tetragonal Al6NbZr [P4/mmm, no. 123] | r2SCAN meta-GGA | theoretical band gap 0.00 eV
tetragonal GaNi4Zn3 [I4/mmm, no. 139] | DFT (PBEsol) | theoretical band gap 0.00 eV
CdAg3 [P63/mmc] | HSE06 hybrid DFT | theoretical band gap 0.00 eV
wurtzite GaP | GW (G₀W₀@r2SCAN) | theoretical band gap 2.33 eV [experimental value: GaP (P63mc): band gap = 2.19 eV (nanostructure, film, 10 K, photoluminescence excitation)]